compound & symmetry & system & functional & remark & result & measured \\
\hline
trigonal V$_2$Mn$_5$Pb$_3$O$_{16}$ & P-3m1 & - & r²SCAN+U & - & percent change of axes for 1 percent of volume (a) 0.31; percent change of axes for 1 percent of volume (c) 0.38 & - \\
orthorhombic BaP$_4$Te$_2$ & Pnma & p-type transport & HSE06 with spin–orbit coupling & - & Seebeck coefficient at 600 K (doping 1e+18 per cm³) 654 μV/K; Seebeck coefficient at 600 K (doping 1e+19 per cm³) 456 μV/K; Seebeck coefficient at 600 K (doping 1e+20 per cm³) 259 μV/K; Seebeck coefficient at 600 K (doping 1e+21 per cm³) 72 μV/K & - \\
γ-CuBr & F-43m & - & r2SCAN meta-GGA & - & highest phonon frequency 173 cm-1; highest longitudinal phonon frequency at gamma 158 cm-1; mean phonon frequency 109 cm-1; Debye temperature of the mean phonon frequency 209 K; widest phonon gap 10 cm-1; zero point energy 20.2 meV/atom & zone-centre LO phonon = 170 cm⁻¹ (zincblende, 40 K), Debye temperature = 163 K (from elastic constants, from the elastic constants measured by Hanson et al.) \\
monoclinic Ti$_4$La$_2$O$_{11}$ & C2/c & p-type transport & HSE06 with spin–orbit coupling & - & Seebeck coefficient at 900 K (doping 1e+18 per cm³) 832 μV/K; Seebeck coefficient at 900 K (doping 1e+19 per cm³) 634 μV/K; Seebeck coefficient at 900 K (doping 1e+20 per cm³) 435 μV/K; Seebeck coefficient at 900 K (doping 1e+21 per cm³) 239 μV/K & - \\
L12 Ni$_3$Si(110) deposited on cubic ZnGa$_2$O$_4$(110) & - & - & r²SCAN+rVV10 & this method failed a lab check: work of separation & work of separation 1.93 J/m² & - \\
Zn2AuGaTe4 & I-42m & - & r²SCAN+rVV10 & - & mean phonon frequency (Zn) 137 cm-1; mean phonon frequency (Au) 57 cm-1; mean phonon frequency (Ga) 164 cm-1; mean phonon frequency (Te) 119 cm-1 & - \\
cubic Zn$_{16}$Ca$_6$N & Im-3m & - & r2SCAN meta-GGA & - & mean Bader basin volume (Ca) 13.7 Å³; mean Bader basin volume (Zn) 19.2 Å³; mean Bader basin volume (N) 19.3 Å³ & - \\
trigonal Al$_2$YbSi$_2$O$_8$ & P-3c1 & - & r2SCAN meta-GGA & - & field gradient Vzz (Al) -1.00 ×10²¹ V/m²; field gradient's asymmetry (Al) 0.00; quadrupole coupling size (Al) 3.55 MHz; highest NQR line (Al) 1.06 MHz; field gradient Vzz (Si) -1.18 ×10²¹ V/m²; field gradient's asymmetry (Si) 0.00 & - \\
CaBeZn2O4 & I-42m & - & r²SCAN+rVV10 & doubtful: it relaxed to a cell whose proportions differ from the given one's by over 8% & hole mass (harmonic mean over directions) 0.911 m_e & - \\
tetragonal Cs$_2$Sr$_2$PBi & P4mm & +1.5% biaxial strain in the (100) plane & GGA-PBEsol & without LO-TO splitting & highest zone-center phonon frequency 182 cm-1 & - \\
tetragonal AlPd$_2$Y$_3$ & P4/mmm & - & optB86b-vdW & - & density of states within about 0.2 eV of the Fermi level 0.634 states/eV per atom & - \\
hexagonal Li$_8$GeO$_6$ & P6$_3$cm & at 600 K & r2SCAN meta-GGA & - & frequency below which heat is carried in 100 nm grains (50%) 91 cm-1; frequency below which heat is carried in 100 nm grains (90%) 206 cm-1 & - \\